First-principles data

Compound  Space group  System  Method  Remark  Result  expt.
monoclinic TlCuCrCl6  C2  -  r2SCAN+U+rVV10  -  energy above hull 54 meV/atom; density 3.82 g/cm³; formation energy with spin-orbit coupling -1.082 eV/atom  -
YCu8Zn3  P3m1  -  DFT-r2SCAN  -  mean Bader charge (Y) 1.65 e; mean Bader charge (Cu) -0.28 e; mean Bader charge (Zn) 0.20 e  -
6H-SiC  -  Co_Si center, Wyck. 2b, frac. coords. 1/3 2/3 0.17  r2SCAN with HSE06 band edges  -  unpaired electrons (charge +1) 0.00; unpaired electrons (charge 0) 1; unpaired electrons (charge -1) 2; unpaired electrons (charge -2) 3  -
tetragonal Zr2O  P4_2/mnm  -  DFT-r2SCAN  elastically unstable  elastic constant (C11) 11.4 GPa; elastic constant (C12) 386 GPa; elastic constant (C13) 110 GPa; elastic constant (C33) 302 GPa; elastic constant (C44) 118 GPa; elastic constant (C66) 89.4 GPa  -
Co2B  I4/mcm  -  r2SCAN + SOC  -  magnetic anisotropy constant -1.99 MJ/m³; magnetic anisotropy energy -0.16 meV per magnetic atom; spin magnetisation 1.23 T  saturation moment per atom 0.5222 μB (single crystal, easy-axis spontaneous magnetization from Arrott-Belov plots)
SrGe2O5  Cmce  -  DFT-r2SCAN  -  vibrational free energy (50 K) 72 meV/atom; vibrational free energy (100 K) 70 meV/atom; vibrational free energy (200 K) 61 meV/atom; vibrational free energy (298 K) 46 meV/atom; vibrational free energy (600 K) -38 meV/atom; vibrational free energy (1000 K) -203 meV/atom  -
tetragonal Y4Ni3Ru  P4/mmm  -  DFT-r2SCAN  -  plasma frequency 4.74 eV; rms Fermi velocity 5.95 ×10⁵ m/s; resistivity times mean free path 13.3 ×10⁻¹⁶ Ω m²; lowest plasma frequency 4.38 eV; highest plasma frequency 5.39 eV; resistivity times mean free path along best axis 10.6 ×10⁻¹⁶ Ω m²  -
AgSiF6  P-1  -  DFT-r2SCAN  -  Curie temperature 2.7 K; mean field temperature 4.2 K; Curie Weiss temperature 4.2 K; magnon bandwidth 3.9 meV; spin wave stiffness 5.7 meV Å²; exchange stiffness 0.02 pJ/m  -
rhombohedral Mg4SnGe  R-3m  electron carriers  HSE06 + SOC  -  Seebeck coefficient at 900 K (doping 1e+18 per cm³) -88 μV/K; Seebeck coefficient at 900 K (doping 1e+19 per cm³) -129 μV/K; Seebeck coefficient at 900 K (doping 1e+20 per cm³) -232 μV/K; Seebeck coefficient at 900 K (doping 1e+21 per cm³) -112 μV/K  -
LuRhF6  R-3  -  DFT-r2SCAN  -  bulk modulus 20 GPa  -
amorphous Si55Ge34Ca11 oxide  -  -  r2SCAN+rVV10  a learned potential made the glass  density 2.948 g/cm³; Young's modulus 61.738 GPa; mean coordination of the cations 4.269; mean bond length 1.790 Å; formation energy -2.570 eV/atom  -
orthorhombic V6W5Mo  Immm  -  DFT-r2SCAN  -  bulk modulus 254 GPa  -